crystal	space group	case	theory	result	measured
barium zirconium nitride (BaZrN$_2$)	P4/nmm	-	DFT-HSE06	net magnetic moment μ 0.00 μ_B/atom	-
BaZnO$_2$ (barium zincate)	Cmcm	biaxially strained by -1% in the (001) plane	WC	average volume per atom 15.1 Å³ per atom	unstrained BaZnO2 (P3121): volume = 17.00 Å³/atom (diffraction)
MnCoGe	Pnma	neutral Co vacancy, Co-rich	DFT-r2SCAN	energy of formation with atoms fixed at their unrelaxed positions 1.14 eV; change in net magnetic moment -0.4 Bohr magnetons	-
P63/mmc MoS2(0001) on R-3m B6As(01-12)	-	-	r2SCAN+rVV10 with HSE06 band edges	valence band discontinuity ΔE$_v$ (positive if higher in MoS$_2$) 1.64 eV; conduction band discontinuity ΔE$_c$ (positive if higher in MoS$_2$) -0.305 eV	-